When Pb₂(SO₄)(S₂O₃) in #8 is calculated with PBE, the net moment is 0.00 μB per atom.
When the (0001) face of Cd₂Br₃ in #164 is calculated with r2SCAN+rVV10, the surface ionization energy is 6.36 eV.
When SrHg3 in P63/mmc is calculated with r2SCAN, the density is 10.51 g/cm³, the cohesive energy is 1.26 eV/atom and the states at Fermi level is 0.52 per eV per atom.
We ran r2SCAN on SrPb₃ in #221 and found that its net moment is 0.00 μB per atom.
In the lab, unstrained ZnTe (F-43m) shows a highest zone-centre phonon of 176.8 cm⁻¹ (inelastic neutron scattering at room temperature). We ran PBEsol on sphalerite zinc telluride (biaxially strained by +1.6% in the (001) plane) (remark: without LO-TO splitting) and found that its top optical phonon is 182 cm⁻¹.
We ran r2SCAN on Bi₃O₄F in #13 and found that its density is 8.15 g/cm³, its energy above competing phases is 13 meV/atom and its cohesive energy is 3.90 eV/atom.
We ran PBEsol, on the structure from r2SCAN on Ca₃O(CN₂)₂ in #164 and found that its electronic permittivity in PBEsol is 3.55.
When La₃Ru₄Sn₄ in #217 is calculated with r2SCAN, the density is 8.24 g/cm³, the energy above competing phases is 57 meV/atom, the cohesive energy is 5.05 eV/atom and the states at Fermi level is 0.94 per eV per atom.
When Li₃HS in #221 is calculated with r2SCAN, the quadrupole resonance frequency of ⁷Li is 0.030 MHz and the quadrupole coupling of ⁷Li is 0.060 MHz.
When Ruddlesden-Popper K₃Co₂F₇ is calculated with r2SCAN, the density is 3.56 g/cm³, the energy above competing phases is 15 meV/atom and the cohesive energy is 4.17 eV/atom.
We ran r2SCAN+U on WMoF₆ in #123 and found that its calculated least direct gap is 3.45 eV.
When GaBNP in #156 (under biaxial strain of +3.6% in the (0001) plane, other dimensions fixed) is calculated with AM05, the calculated band gap is 0.25 eV.